DFT results

| formula | symmetry | system | lab value | method | result |
|---|---|---|---|---|---|
| AuCd2In2Ru | P4/mmm | - | - | PBEsol | volume per atom 22 Å^3/atom |
| F2OSc2Se | R-3m | - | - | PBEsol | minimum optical phonon frequency ω_min at the Γ point (imaginary modes negative) 83.50 cm^-1; one-third of the trace of the high-frequency dielectric tensor 6.645; static refractive index n(0) averaged over directions 2.578 |
| Mg2SSe | P-4m2 | - | - | a hybrid's calculation of manganese's light (HSE06 ΔSCF on r²SCAN+U's structure, scaled to measurement) | emission energy Eem of Mn²⁺ 2.207 eV |
| Ba2Cl8CrRb | P-1 | - | - | r²SCAN+U+rVV10 | E above hull 64 meV atom⁻¹; D_calc 3.44 g/cc |
| GaLa2Sc | P21/m | - | - | r2SCAN | electron occupation of the 4s subshell per gallium atom 1.2; barycentre of the filled part of the Ga 4s band referenced to the Fermi energy -6.00 eV; electron occupation of the 4p subshell per gallium atom 2.4; barycentre of the filled part of the Ga 4p band referenced to the Fermi energy -1.51 eV |
| Au3Cs2F12Na | R-3 | - | - | r2SCAN | me* (DOS) 26 m_0; effective density of states in the conduction band at 300 K 3.3e+21 per cm³; energy of the next conduction band above the lowest one 0.00 eV; effective hole mass 6.5 m_0; effective hole mass for density of states calculations 15 m_0; VB effective density of states at 300 K 1.5e+21 per cm³ |
| Sc2S3 | Fddd | at 1 GPa | Sc2S3 (Fddd) at ambient pressure: band gap = 2.8 eV | PBEsol | theoretical Eg^dir 0.783 eV |
| SeS | P1 | holes | - | HSE06 + spin-orbit coupling | Seebeck coefficient S at T = 300 K and doping concentration 1e+18 cm⁻³ 555 μV/K; Seebeck coefficient S at T = 300 K and doping concentration 1e+19 cm⁻³ 358 μV/K; Seebeck coefficient S at T = 300 K and doping concentration 1e+20 cm⁻³ 172 μV/K; Seebeck coefficient S at T = 300 K and doping concentration 1e+21 cm⁻³ 57 μV/K |
| monoclinic F6KRb2Y | - | - | - | r2SCAN | mean Bader effective charge QB of Rb 0.91 e; mean Bader effective charge QB of K 0.89 e; mean Bader effective charge QB of Y 2.36 e; mean Bader effective charge QB of F -0.84 e |
| InOCl | Pmmn | at 300 K | - | r²SCAN+rVV10 | median group speed of heat-carrying modes in the direction of best heat conduction 2.4 km/s; median phonon scattering time for heat-carrying modes in the direction of best heat conduction 16 ps |
| Fe3SnTi2 | P63/mmc | - | - | r2SCAN | C_abs/V of a small sphere in water (400–700 nm) 14 μm²/μm³; C_abs/V of a small sphere in water (700–1350 nm) 4.2 μm²/μm³ |
| SrPo | Fm-3m | - | - | HSE06 + spin-orbit coupling | undoped thermopower S at 900 K with relaxation time inversely proportional to the DOS 177 μV/K |